First-principles data

Compound	Symmetry	System	Method	Remark	Result	measured
epsilon-FeO₂H	-	-	r2SCAN+rVV10, at 300 K with vibrations	-	equilibrium volume at 300 K (r2SCAN + phonons) 8.25 Å3/atom	volume = 8.19 Å³/atom (diffraction)
Ge2TeSe	Pmc21	sheet, 1 layer	rev-vdW-DF2	doubtful	me* 0.11 mₑ	-
UIrSn	P-62m	-	PBE	-	enthalpy of formation -0.44 eV per atom	-
Ba₃VO₆B	P2₁, No. 4	-	r²SCAN	-	largest local moment 1.15 μB; magnetisation μ0M 0.00 T; energy of the lowest non-ferromagnetic order relative to the ferromagnetic state -146 meV per magnetic atom	-
CsO	Immm, No. 71	-	WC	-	me* 0.56 mₑ	-
MoW₃O₁₂	P4mm, No. 99	-	PBE	doubtful: the gap is so narrow that the bands may be crossed or inverted	theoretical smallest direct gap 0.088 eV	-
AgInTe2	I-42d	element: Ag	PET-OMAD, harmonic (on a structure that the potential relaxed and DFT didn't)	-	wavenumber of the lowest-lying q = 0 optical phonon computed with an ML potential (negative for an unstable mode) 32 cm^-1; MLIP highest zone-center phonon frequency without the non-analytical correction 166 cm^-1; lowest phonon frequency at cell-doubling wavevectors from a machine-learning potential (negative if imaginary) 29 cm^-1; frequency of the most unstable phonon mode with a machine-learned interatomic potential (negative, or 0 if all modes are stable) 0 cm^-1; maximum phonon frequency (machine-learning potential) 173 cm^-1; average phonon frequency from a machine-learning interatomic potential 104 cm^-1	highest zone-centre phonon = 168 cm⁻¹ (far-infrared reflectivity)
Zn₂HgSSe₂	I-4m2, No. 119	-	PET-OMat-S (machine-learned potential)	without LO-TO splitting	highest optical phonon frequency at Γ 263 cm^-1	-